How well do first-principles methods describe B1 BaTe?

Entropy at 300 K. Calculations give 100.3 J/(K mol BaTe) with r²SCAN, 100.1 J/(K mol BaTe) with PBEsol, 102.7 J/(K mol BaTe) with PBE, 101.9 J/(K mol BaTe) with PET-OMAD-S (machine-learned potential) and 98.26 J/(K mol BaTe) with LDA. In the lab it is 99.6 J/(mol K) (standard entropy, 298 K).

Cohesive energy. Calculations give 4.3 eV/atom with diffusion Monte Carlo on cohesion (with LDA's fixed nodes), 4.1 eV/atom with the RPA on formation and cohesion (on r²SCAN's orbitals), 3.97 eV/atom with PBE, 4.232 eV/atom with AFQMC on cohesion (with the RPA's size correction), 4.27 eV/atom with r²SCAN and 4.48 eV/atom with r²SCAN+rVV10. Measurements give 707 kJ/mol, or 3.66 eV per atom (heats of formation).

Density. Calculations give 5.355 g/cm³ with LDA, 5.244 g/cm³ with PBEsol, 4.972 g/cm³ with PBE, 5.1 g/cm³ with r²SCAN+rVV10, 5.21 g/cm³ with HSEsol, 5.03 g/cm³ with PBE0, 5.03 g/cm³ with HSE06, 4.99 g/cm³ with r²SCAN and 5 g/cm³ with r²SCANh. In the lab it is 5.13 g/cm³ (298 K).

Formation energy. Calculations give -2.051 eV/atom with HSE06, -1.838 eV/atom with vdW-DF3-opt2, -1.816 eV/atom with RPBE, -2.089 eV/atom with rSCAN, -1.905 eV/atom with optB88-vdW, -2.147 eV/atom with B3LYP, -1.814 eV/atom with LDA, -2.044 eV/atom with HSE06, corrected for spin-orbit coupling, -1.819 eV/atom with PBE, -1.924 eV/atom with MS2, -2.087 eV/atom with PBE0, -1.792 eV/atom with PBEsol, -2.121 eV/atom with r²SCAN and -1.843 eV/atom with rev-vdW-DF2. In the lab it is -269.6 kJ/mol, or -1.397 eV/atom (formation enthalpy).

Melting point. Calculations give 2106 K with r²SCAN and 1965 K with PBEsol. Experiment gives 1527 °C, or 1800 K and 1510 °C, or 1783 K.

Electronic dielectric constant. Calculations give 6.311 with PBEsol, 5.913 with PBE, 5.38 with r²SCAN+rVV10 and r²SCAN, 5.27 with HSE06, 5.39 with r²SCAN+rVV10 shifted to the HSE06 gap, 6.571 with LDA, 5.299 with r²SCAN and 5.37 with r²SCAN and r²SCAN+rVV10. In the lab it is 5.66 (rock-salt) and 5.3 (rock-salt).

Bulk modulus. Calculations give 30.75 GPa with r²SCAN, 28.04 GPa with PET-OMat-S (machine-learned potential), 35.48 GPa with LDA, 30.12 GPa with rSCAN, 32.77 GPa with HSEsol+SOC, 30.23 GPa with HSE06, 30.81 GPa with MACE-MPA-0 (machine-learned potential), 29.88 GPa with PET-MAD-S 1.6 (machine-learned potential), 32.14 GPa with PBEsol, 33 GPa with AFQMC on the volume (with the RPA's size correction and r²SCAN's curve), 30.7 GPa with PET-OMat-S+D3(BJ) (machine-learned potential), 30.45 GPa with rev-vdW-DF2, 28.64 GPa with PBE and 30.05 GPa with PET-OMAD-S (machine-learned potential). Experiment gives 35.8 GPa and 30.5 GPa (NaCl type, mean cation polyhedral modulus, equals crystal's by symmetry).

Lattice constant a. Calculations give 6.959 Å with revPBE+D3, 7.063 Å with r²SCAN, 7.021 Å with optB88-vdW, 6.986 Å with AM05, 6.988 Å with optB86b-vdW, 7.158 Å with B3LYP, 7.046 Å with PBE0, 7.073 Å with PBE, 6.908 Å with HSE06+D3, 7.045 Å with HSE06, 7.02 Å with r²SCAN+D3, 6.949 Å with PBEsol, 7.154 Å with LAK and 6.874 Å with LDA. Measurements give 6.99 Å (powder, X-ray diffraction), 7 Å (cF8) and 6.999 Å (NaCl (B1) type).

Volume. Calculations give 43.71 Å³/atom with HSE06, 42.18 Å³/atom with HSEsol+SOC, 40.62 Å³/atom with LDA, 43.72 Å³/atom with PBE0, 41.92 Å³/atom with PBEsol, 44.15 Å³/atom with PBE, 45.73 Å³/atom with LAK, 46.72 Å³/atom with BLYP, 44.41 Å³/atom with MACE-MPA-0 (machine-learned potential), 42.46 Å³/atom with PBE+D3(BJ), 44 Å³/atom with r²SCANh, 43.17 Å³/atom with r²SCAN+rVV10, 43.55 Å³/atom with r²SCAN+D4 and 44.05 Å³/atom with r²SCAN. Measurements give 42.62 Å³/atom (diffraction).